First-principles data

According to EAM (force field), Co4PdPt3 (I4/mmm) has a cell volume per atom of 12.9 Å3/atom.

At the r²SCAN+SOC level, monoclinic Pb₃SeS₂ (C2/c, monoclinic) shows a r²SCAN energy gap with spin-orbit interaction of 0.11 eV.

At the r²SCAN+rVV10 level, orthorhombic TaMo₃Se₂S₆ (Pmm2, orthorhombic) shows a ratio of absorption cross-section to particle volume for a small sphere suspended in water at wavelengths of 400 to 700 nm of 4.9 μm²/μm³ and a ratio of absorption cross-section to particle volume for a small sphere suspended in water at wavelengths of 700 to 1350 nm of 1.0 μm²/μm³.

According to DFT-r2SCAN, tetragonal CaNi₂Ga₂ (I4/mmm, tetragonal) has an E_form of -0.44 eV/atom.

According to PBEsol+DMFT, Mn2Pd3Au6 (C2/m) has a max. long-lived d moment (PM state) of 3.991 μ_B and a max. instantaneous d moment of 4.072 μ_B.

At the r²SCAN+rVV10 level, tetragonal Cs₂PdSe₈ (I4₁/acd, tetragonal) shows an energy offset between the first and second valence bands of 0.00 eV.

At the DFT-HSE06 level, monoclinic Na₂BaCuV₂O₈ (C2/c, monoclinic) shows a magnitude of the largest Cu magnetic moment within atomic spheres of 0.76 μ_B.

According to r²SCAN with HSE06 band edges, Si vacancy in thortveitite (Sc2Si2O7) (C2/m) (remark: further charges may be stable) has a zero-phonon line for hole capture in charge state -3 of 3.27 eV, a lattice relaxation energy for hole capture by the -3 charge state of 2.28 eV, an average phonon energy for hole capture in charge state -3 of 22 meV, a lower limit on the Huang–Rhys factor for hole capture by a center of charge -3 of 104.6, a classical activation energy for non-radiative capture of a hole by the defect with charge -3 of 0.11 eV and a peak emission energy E_em for hole capture at charge -3 (if radiative) of 0.99 eV.

At the RS-DDH level, SrMgO4 (C2) (+1% biaxial strain in the (100) plane) shows a calculated VBM–CBM gap of 6.07 eV.

According to DFT-r2SCAN, monoclinic Ca₃WO₆ (P2₁/c, monoclinic) (remark: without LO-TO splitting) has a maximum zone-center phonon frequency (no LO-TO splitting) of 812 1/cm. In experiments on it, the highest zone-centre phonon is 810 cm⁻¹ (polycrystal, Raman).

At the DFT-r2SCAN level, trigonal Rb₃NaW₂O₈ (P3̄m1, trigonal) shows a K_0 of 29 GPa.

At the r²SCAN+rVV10 level, monoclinic Ba₂Ga₃Bi₂ (C2/m, monoclinic) shows a C11 of 54.1 GPa, a C12 of 28.8 GPa, a C13 of 8.6 GPa, a C22 of 51.2 GPa, a C23 of 25.4 GPa and a C33 of 78.0 GPa.

At the DFT-r2SCAN level, ScAl3N4 (Cm) shows an rms displacement of Sc along the a axis at 298 K of 0.065 Å, a √⟨u_b²⟩ of Sc at 298 K of 0.058 Å, a r.m.s. amplitude of thermal vibration of Sc along the c-axis at T = 298 K of 0.058 Å, an rms displacement of Al along the a axis at 298 K of 0.061 Å, a √⟨u_b²⟩ of Al at 298 K of 0.060 Å and a r.m.s. amplitude of thermal vibration of Al along the c-axis at T = 298 K of 0.059 Å.

According to DFT-r2SCAN, trigonal LaMgZn₂Ge₂ (P3̄m1, trigonal) has a K_0 of 73 GPa.

At the DFT-r2SCAN level, PbMnVO5 (Pbam) (temperature: 300) shows a 4-phonon to total scattering rate ratio for heat-carrying modes (phonon BTE, r2SCAN, 300 K) of 10.7 % and a phonon mean free path at 50% cumulative lattice thermal conductivity at 300 K (BTE, r2SCAN) of 12.2 nm.

At the DFT-r2SCAN level, orthorhombic Sc₃Fe (Pnma, orthorhombic) shows a minimum Sc–Fe interatomic distance of 2.58 Å.